Calculated properties

hexagonal C3FLa2LiO9 (space group P-6m2)
functional: PBEsol
volume: 11.6 Å³ per atom

tetragonal Ag3NiTi8 (space group P4/mmm)
functional: r2SCAN
states at the Fermi level: 0.55 per eV per atom

orthorhombic FeGa3V12 (space group Pmmm)
functional: r2SCAN
field gradient Vzz (Fe): 0.23 ×10²¹ V/m²
field gradient's asymmetry (Fe): 0.24

orthorhombic AsNSr3 (space group Pnma)
functional: r²SCAN+rVV10
vibrational free energy (50 K): 29 meV/atom
vibrational free energy (100 K): 23 meV/atom
vibrational free energy (200 K): 1 meV/atom
vibrational free energy (298 K): -33 meV/atom
vibrational free energy (600 K): -178 meV/atom
vibrational free energy (1000 K): -431 meV/atom

orthorhombic La2SnZn5 (space group Cmcm)
functional: r²SCAN+rVV10
shear modulus: 45 GPa
Young's modulus: 113 GPa

Hf2ZrNi4Sb4 (space group I-42m), electrons
functional: r²SCAN with spin–orbit coupling
remark: The undoped crystal's own electrons and holes change the coefficient by 10 μV/K or more up to 10¹⁸ per cm³ at 600 K and up to 10¹⁹ at 900 K, and the second set's often at heavier doping and lower temperature too. Those values hang on the gap, and on giving electrons and holes the same relaxation time. HSE06 gives these bands a gap of 0.87 eV
Seebeck coefficient at 600 K (doping 1e+18 per cm³): -649 μV/K
Seebeck coefficient at 600 K (doping 1e+19 per cm³): -475 μV/K
Seebeck coefficient at 600 K (doping 1e+20 per cm³): -281 μV/K
Seebeck coefficient at 600 K (doping 1e+21 per cm³): -117 μV/K

orthorhombic O2Zr (space group Pca21)
functional: PET-OMat-S (machine-learned potential)
volume: 11.6 Å³ per atom
measured: volume 11.28 Å³/atom (diffraction)

tetragonal Al2FeGe (space group P42/mnm)
functional: r2SCAN
volume: 15.5 Å³ per atom